{"formula": "rutile tin(IV) oxide", "sg": "P4_2/mnm, No. 136", "case": "Zr at the Sn position, 25% Zr doping", "xc": "PBE0+SOC", "calculated largest spacing between adjacent energy levels near the Fermi level [eV]": 4.409, "calculated gap between the highest occupied and lowest unoccupied levels [eV]": 4.409, "observed": "undoped SnO2 (P42/mnm): band gap = 3.5 eV (approximate)"}
{"formula": "Mn2CoGe", "sg": "F-43m", "xc": "PBEsol+SOC", "remark": "doubtful", "net magnetization [μB/atom]": 0.75, "observed": "saturation moment per atom = 0.7475 μB (polycrystal, 5 K, SQUID)"}